DFT results

Crystal  Space group  System  Method  Remark  Result  observed
SrMnTeO6  P312  absolute temperature 600 K  r²SCAN+U  -  phonon thermal conductivity (κ_ph) 4.9 W/m·K; κ_lat without phonon-isotope scattering 5.0 W/m·K; lattice thermal conductivity of a polycrystal with 100 nm grains 3.9 W/m·K; thermal diffusivity α (lattice only) 1.8 mm²/s; isochoric heat capacity per unit volume 2.80 MJ/(m³ K); heat-capacity-weighted mean anharmonic linewidth relative to frequency (%) 2.0  -
Sc5Nb2O12  C2/m  (100) plane strained biaxially by -1.5%  r2SCAN  -  largest Sc–ligand distance in the first coordination shell 2.404 Å; perpendicular strain ε_⊥ along the (100) normal 1.405 %  -
Ta4VMo3  Pmmm  -  r2SCAN  -  density of states at the Fermi energy 0.78 per eV per atom  -
Sc3PdPt2In3  P-62m  -  r2SCAN  -  bare conduction-electron plasma energy E_p 3.88 eV; minimum unscreened ħω_p over polarizations 2.92 eV; lowest plasmon energy 11.86 eV; solar absorptance of an opaque sample 45 %; visible light transmittance of a 10 nm film 22 %; hyperbolic bandwidth 0.00 eV  -
monoclinic barium bismuthate  C2/m  -  r2SCAN  -  volume 16.6 Å3/atom  volume = 16.35 Å³/atom (diffraction)
La8PtAs3Te4  R-3m  -  r²SCAN+rVV10  -  density of states at the Fermi energy 0.39 per eV per atom  -
carbon  Fd-3m  Sn substitutional paired with an As substitutional (Sn(C)–As(C))  r2SCAN  As_C–Sn_C(0) may not be converged  binding energy of the complex (As(C)^× + Sn(C)^× -> (As(C)–Sn(C))^×, energy cost of separating the pair) -2.48 eV  -
Cd2VO3(PO4)  Cm  -  r²SCAN with spin–orbit coupling  -  spin-splitting energy ΔE (VB) 0.00 meV; conduction-band spin splitting 1 meV  -
In6N4PAs  P3m1  -  PET-OMAD-S (machine-learned potential)  -  incompressibility 92 GPa  -
Ag2MnSnSe4  Pmn21  absolute temperature 300 K  r²SCAN+rVV10  -  phonon frequency at which cumulative κ_lat reaches 50% of the total 24 1/cm; phonon frequency at which cumulative κ_lat reaches 90% of the total 84 1/cm  -
TlCuHgSe2  P2/c  -  r²SCAN+rVV10  -  V_zz at the Tl nucleus 4.22 ×10²¹ V/m²; V_zz at the Cu nucleus -8.66 ×10²¹ V/m²; η of the EFG at Cu 0.16; magnitude of the Cu quadrupole coupling constant 46.1 MHz; Cu NQR frequency ν_NQR (highest line) 23.1 MHz  -
Ba6PS2I3  C2/m  -  r²SCAN+rVV10  -  volume 37.5 Å3/atom  -
cesium peroxide  Immm  -  r²SCAN+rVV10  -  volume 25.4 Å3/atom  volume = 26.11 Å³/atom (diffraction)
Lu5Se4P  I4/mmm  -  SOGGA11  -  density of states within about 0.2 eV of the Fermi energy 0.399 states/eV per atom  -
MnNb4S8  P63/mmc  -  r2SCAN  -  bare conduction-electron plasma energy E_p 1.90 eV; minimum unscreened ħω_p over polarizations 1.21 eV; lowest plasmon energy 21.29 eV; solar absorptance of an opaque sample 68 %; visible light transmittance of a 10 nm film 45 %; hyperbolic bandwidth 0.00 eV  -
potassium barium phosphate  Pnma  valence-band holes  HSE06 with spin–orbit coupling  The holes are so heavy that they may hop rather than move in bands, which the calculation assumes  peak thermoelectric power factor per relaxation time at 300 K 14 ×10¹⁰ W/(m K² s); peak thermoelectric power factor per relaxation time at 600 K 16 ×10¹⁰ W/(m K² s)  -